Calculated properties

According to r2SCAN+U, PaUO4 (space group I41/amd) has a net magnetization of 0.5 μB/atom. At the DFT-LDA level, UPSe (space group P4/nmm) (+2.4% uniaxial strain along [001], other dimensions held) shows a net magnetization of 0.7 μB/atom. As measured, unstrained UPSe (I4/mmm) has a saturation moment per atom of 0.3433 μB (5 K, spontaneous moment from easy-axis magnetisation). According to r2SCAN+rVV10, LaCeI4 (space group P2/m) has a net magnetization of 0.0 μB/atom. According to SOGGA11, CoPt3 (space group C2/m) (spins up-down-up-down) has a net magnetization of 0.0 μB/atom. Experimentally, Co0.25Pt0.75 (Pm-3m) has a saturation moment per atom of 0.7 μB.